Calculated properties

[DFT-r2SCAN] C10H8N2OS2 (space group P-1): non-SOC r2SCAN band gap = 2.65 eV
[DFT-r2SCAN] Ba2YNbO6 (space group Pn-3): non-SOC r2SCAN band gap = 3.54 eV; vs experiment: Ba2YNbO6 (Fm-3m): band gap = 3.8 eV (powder, diffuse reflectance)
[DFT-r2SCAN] C₂₆H₃₄N₄O₁₀ (space group P1̄): non-SOC r2SCAN band gap = 3.35 eV
[DFT-r2SCAN] SrLaSi₄N₇ (space group P6₃mc): non-SOC r2SCAN band gap = 2.94 eV
[DFT-r2SCAN] K3CeY3Se8 (space group R-3m): non-SOC r2SCAN band gap = 1.12 eV
[DFT-r2SCAN] Cu2MgSnTe4 (space group I-42m): non-SOC r2SCAN band gap = 0.41 eV
[DFT-r2SCAN] Sr₂PoBr₂ (space group P3̄m1): non-SOC r2SCAN band gap = 3.13 eV
[DFT-r2SCAN] RbSbS2 (space group P-1): non-SOC r2SCAN band gap = 2.18 eV